First-principles data

LiSr2(CN2)Br3 (space group Fd-3m); r2SCAN shifted to the HSE06 gap; direct absorption edge (α = 10 μm⁻¹) 6.01 eV; direct-transition absorption coefficient α(589 nm) 0.00 per μm; ideal PCE at 0.5 μm absorber thickness (direct transitions only) 0.0 %
Sr2ScAlS5 (space group Cmc2_1), evaluated at temperature T = 600 K; r²SCAN; phonon thermal conductivity 1.3 W/(m·K); lattice thermal conductivity κl in the absence of isotopic disorder 1.3 W/(m·K); κph with boundary scattering for 100 nm grains 1.1 W/(m·K); phonon thermal diffusivity 0.74 mm²/s; CV per unit volume 1.76 MJ/(m³ K); heat-capacity-weighted anharmonic phonon linewidth as a percentage of frequency 3.9
Na2CdCoO4 (space group I-4); r2SCAN+U; me* 16.00 m0
LaScNiP2 (space group P6_3mc); r²SCAN (remark: doubtful: the average over energy may be far from the value at the Fermi level itself, and can even change the other way); DOS within ~0.4 eV of EF 0.201 states/eV per atom
LuWO4 (space group Cmmm), lattice fixed to that of ScWO4; LDA; DOS within ~0.2 eV of EF 0.287 states/eV per atom
delafossite AgAlO2 (space group R-3m), substitutional F on the O site, Δμ from equilibrium with the host's decomposition products; r2SCAN with HSE06 band edges (remark: further charges may be stable); formation energy in the +1 charge state with the Fermi level at the valence band maximum -0.08 eV
chalcopyrite AgGaSe2; PET-MAD-S 1.6 (machine-learned potential); atomic volume 24.9 Å3/atom; vs experimental value: volume = 24.26 Å³/atom (diffraction)
PN2F5 (space group Immm); rev-vdW-DF2 (remark: doubtful: two programs disagree under rev-vdW-DF2); ΔHf -1.86 eV/atom
cubic Cu3TaS4 (110) on cubic Ge (110); r2SCAN+rVV10; shortest film–substrate distance 2.35 Å
C12H4F4Cl2Se2 (space group P-1), -0.5% [010] uniaxial strain; r2SCAN+D3(BJ); atomic volume 13.3 Å3/atom
Y2Pt3CuSn4 (space group P-4m2); r²SCAN; shortest Pt–Sn bond length 2.58 Å; shortest Cu–Sn bond length 2.63 Å; shortest Y–Sn bond length 3.32 Å
Cu2Cr3TaS8 (space group Pmna); r²SCAN; ΔHf -0.97 eV/atom
W3Cr (space group Fm-3m), (110) surface, 6.5 Å film; r²SCAN; vacuum work function 4.90 eV
PuSnOSe2 (space group P4/nmm); r2SCAN+rVV10 (remark: One compound that might be among its lowest competing phases, Pu3O3Se2 (structure by analogy, space group Pnma, with 32 atoms in its primitive cell), went uncalculated, so the energy above the hull may be too low); distance to the convex hull 0.0 meV atom⁻¹
La4TaN5 (space group I4); r²SCAN; atomic volume 16.8 Å3/atom
CaSn2S3 (space group I4/mmm); HSE06 with spin–orbit coupling; undoped Seebeck coefficient at 300 K 231 μV/K; undoped Seebeck coefficient at 600 K 109 μV/K; undoped Seebeck coefficient at 900 K 73 μV/K
amorphous C58Si42 at 2.582 g/cm³; r2SCAN+rVV10 (remark: a learned potential made the glass); Cahill-Watson-Pohl minimum thermal conductivity at T = 300 K 1.6 W/(m·K); high-temperature limit of the Cahill-Pohl minimum thermal conductivity 2.4 W/(m·K); longitudinal acoustic velocity 10.2 km s⁻¹; transverse elastic wave velocity 6.37 km s⁻¹
K2ZnNiF6 (space group Fm-3m); r2SCAN+U; magnetic moment 0.00 μ_B/atom
Ga4B2As5Sb (space group P3m1), neutral B-site vacancy (site 1 of 2), 36 atoms/cell; r²SCAN; average displacement of first-nearest-neighbor atoms away from the defect site 0.156 Å; maximum host-atom displacement 0.297 Å
CsTl3(SeO3)2 (space group P-3); r²SCAN; in-plane (ab) electron effective mass 1.5 m0; electron effective mass me* along the c direction 1.2 m0
amorphous Si95Zr5 oxynitride with 59% N; r2SCAN+rVV10 (remark: a learned potential made the glass); harmonic specific heat at 500 K 0.910 J g⁻¹ K⁻¹; harmonic specific heat at 600 K 0.975 J g⁻¹ K⁻¹
Ni3SnN (space group Pm-3m); PBEsol; lowest Γ-point phonon frequency excluding acoustic modes (imaginary reported as negative) -50.91 cm-1
ilmenite-type MgTiO3; BEEF-vdW; cell parameter a 5.112 Å; c-axis lattice parameter 14.090 Å; vs experimental value: a = 5.056, c = 13.902 Å (geikielite, powder, 298 K, average of database entries)
La8CoNiIr2 (space group Cmmm); r²SCAN; imaginary part of the interband dielectric function at 0.5 eV 45; imaginary part of the interband dielectric function at 0.75 eV 31; imaginary part of the interband dielectric function at 1 eV 25; imaginary part of the interband dielectric function at 1.25 eV 31; imaginary part of the interband dielectric function at 1.5 eV 31; imaginary part of the interband dielectric function at 2 eV 16
YIr3P (space group I4mm); the bands' velocities (r2SCAN, with PBEsol's spin-orbit correction); Drude plasma frequency calculated with r2SCAN 3.29 eV
monoclinic ZrO2 (space group P21/c), C on O's site next to a vacancy of O; r²SCAN; E(d = 3.6 Å) − E(nearest pair) for q = 0 (lowest found) 0.99 eV; E(d = 4.04 Å) − E(nearest pair) for q = 0 (lowest found) 0.58 eV; E(d = 4.05 Å) − E(nearest pair) for q = 0 (lowest found) 0.87 eV; E(d = 4.2 Å) − E(nearest pair) for q = 0 (lowest found) 0.87 eV; E(d = 4.3 Å) − E(nearest pair) for q = 0 (lowest found) 0.54 eV; E(d = 4.64 Å) − E(nearest pair) for q = 0 (lowest found) 0.98 eV
Pd2Pt2Cu (space group R-3m); r²SCAN; imaginary part of the interband dielectric function at 0.5 eV 164; imaginary part of the interband dielectric function at 0.75 eV 84; imaginary part of the interband dielectric function at 1 eV 70; imaginary part of the interband dielectric function at 1.25 eV 42; imaginary part of the interband dielectric function at 1.5 eV 32; imaginary part of the interband dielectric function at 2 eV 19
Mg3Pd2PtZn3 (space group P-62m); r²SCAN; modulus of the palladium nuclear quadrupole coupling e²Qq/h 80.5 MHz; highest zero-field quadrupole resonance frequency of the Pd nuclei 24.2 MHz; EFG Vzz (Zn) -2.28 ×10²¹ V/m²; Zn-site field-gradient asymmetry parameter 0.96; modulus of the zinc nuclear quadrupole coupling e²Qq/h 6.72 MHz; highest zero-field quadrupole resonance frequency of the Zn nuclei 1.79 MHz
K2HgSnTe4 (space group I-42m); HSE06; magnetic moment 0.00 μ_B/atom
orthorhombic NiGe (001) on hexagonal MoSe2 (0001); r2SCAN+rVV10 (remark: this method failed a lab check: work of separation); W_sep 0.47 J m-2
NiCu5Zn2 (space group Pbam); r²SCAN; plasma frequency 5.88 eV; root mean square (RMS) electron velocity on the Fermi surface 6.47 ×10⁵ m/s; ρλ 9.81 ×10⁻¹⁶ Ω m²; smallest principal plasma frequency 5.33 eV; maximum plasma energy ħω_p 6.46 eV; electrical resistivity times electron mean free path (ρ·λ) for transport along the best axis 8.65 ×10⁻¹⁶ Ω m²
orthorhombic CrAs; r²SCAN; effective isotropic shear modulus μ 67.6 GPa; orientation-averaged Young's modulus 166 GPa; Poisson's ratio (polycrystalline average) 0.231; single-crystal elastic constant C11 183 GPa; single-crystal elastic constant C12 69.6 GPa; single-crystal elastic constant C13 69.8 GPa